Computed values

| Compound | Symmetry | Case | Functional | Remark | Result | expt. |
|---|---|---|---|---|---|---|
| RbTlCeCl6 | P-31c | - | r²SCAN+rVV10 | - | cell volume per atom 33.9 Å³/atom | - |
| La5Ga4 | C2/m | - | r²SCAN | - | cell volume per atom 28.6 Å³/atom | - |
| RbNaAl2Te4 | P4/mcc | - | r²SCAN+rVV10 | - | crystal density 4.49 g cm⁻³; decomposition energy ΔE_d (compound minus competing phases) 7 meV atom⁻¹; energy of cohesion 3.32 eV atom⁻¹ | - |
| LaYNpO6 | P-31c | - | r²SCAN+U | - | abs(m_spin) on Np (SOC) 0.97 μ_B; net spin moment with SOC 0.94 μB per formula unit | - |
| InGaAl8As4P6 | Pm | under biaxial strain of -0.75% in the (001) plane | WC | doubtful | electron effective mass m* 0.32 m_e | - |
| WMoSe4 | P-6m2 | Re on Mo's site | r²SCAN+rVV10 with HSE06 band edges | - | (+/0) defect level above the top of the valence band 0.91 eV; (+/0) defect level below the bottom of the conduction band 0.51 eV | - |
| SrScBi2 | R-3m | - | r²SCAN+rVV10 | - | density of states at the Fermi energy including spin-orbit interaction 0.50 per eV per atom | - |
| Zr4W | I4/m | - | GGA-PBEsol | - | lowest optical phonon frequency at Γ (imaginary shown as negative) 93.46 cm-1 | - |
| vanadium digermanide contact on SiGe(001) | - | - | r²SCAN | - | interfacial energy per unit area (γ_int) 1.11 J/m^2 | - |
| Hg3AsS4Cl | P63mc | at the r²SCAN equilibrium geometry | QSGW | - | calculated E_gap 3.03 eV | band gap = 2.41 eV (optical absorption) |
| ScZrCo2Al | Imm2 | - | r²SCAN | - | Drude plasma energy ħΩ_p 3.03 eV; root-mean-square Fermi velocity 3.24 ×10⁵ m/s; ρ·λ 19.5 ×10⁻¹⁶ Ω m²; lowest plasma frequency ω_p 1.83 eV; largest principal plasma frequency 4.16 eV; electrical resistivity times electron mean free path (ρ·λ) for transport along the best axis 11.2 ×10⁻¹⁶ Ω m² | - |
| Mg3HgTe4 | P-43m | Al_Mg defect | r²SCAN+rVV10 with HSE06 band edges | - | (+/0) defect level above the top of the valence band 1.96 eV; (+/0) defect level below the bottom of the conduction band 0.02 eV | - |
| AgVOF4(0 0 1) surface | P21/c | top layer F, then O, from the bulk band edges | r²SCAN | - | VBM depth below vacuum 7.43 eV | - |
| C18H18Br2N2O2 | P-1 | - | r²SCAN+rVV10 | - | electron effective mass m_n* (density of states) 5.2 m_e; CB effective density of states at 300 K 3e+20 cm⁻³; energy distance from the lowest conduction band to the next 0.01 eV; m_h* 4.6 m_e; m_h* (DOS) 4.6 m_e; N_V (300 K) 2.4e+20 cm⁻³ | - |
| PbF2 | Fm-3m | - | r²SCAN | - | elastic tensor component C33 113 GPa; elastic tensor component C44 23.1 GPa; elastic tensor component C66 23.1 GPa | C44 = 24.54 GPa (fluorite, single crystal) |
| MgGaO(BO3) | Pnma | at 300 K | r²SCAN | - | lattice thermal conductivity κ_L in the a direction 6.3 W/mK; lattice contribution to the b-axis thermal conductivity 10 W/mK; lattice thermal conductivity κ_l in the c direction 7.3 W/mK | - |
| Sr3LaB24 | Cmmm | - | r²SCAN | - | shear modulus G 125 GPa; tensile modulus 299 GPa; Poisson's ratio (μ) 0.19; crystal density 3.77 g cm⁻³; modulus of hydrostatic compression 161 GPa; elastic anisotropy (universal index) 1.2 | - |
| Pr2ErIn3Te6 | C2/m | - | HSE | 4f levels left out | calculated E_gap 0.17 eV | - |
| C5H9N2O8Sm | C2221 | - | r²SCAN+rVV10 | - | number of electrons in occupied 2p states per C atom 2.0; centre of gravity of the occupied C 2p states with respect to the top of the valence band -5.49 eV; number of electrons in occupied 2p states per O atom 4.7; centre of gravity of the occupied O 2p states with respect to the top of the valence band -2.52 eV | - |
| LaPtAs | P-6m2 | - | r²SCAN | - | cell volume per atom 22.6 Å³/atom | - |
| BVO4 | I41/amd | - | r²SCAN | - | crystal density 4.378 g cm⁻³; average nearest-neighbor distance 1.537 Å; lattice parameter a 5.971 Å; cell length c 5.350 Å; mean bond length between the V site and its 8 nearest neighbours 1.976 Å | - |
| BaAg2HfS4 | I222 | - | r²SCAN+rVV10 | - | mean Bader charge on silver atoms 0.36 e; mean Bader charge on barium atoms 1.54 e; mean Bader charge on hafnium atoms 2.13 e; mean Bader charge on sulfur atoms -1.10 e | - |
| C5H7Cl3N2O | P21/c | - | r²SCAN+rVV10 | - | energy above the convex hull 178 meV atom⁻¹; energy of cohesion 4.34 eV atom⁻¹; crystal density 1.70 g cm⁻³ | - |
| Sr2HoCu2GaO7 | Ima2 | - | HSE | 4f levels left out | calculated minimum direct band gap 3.53 eV | - |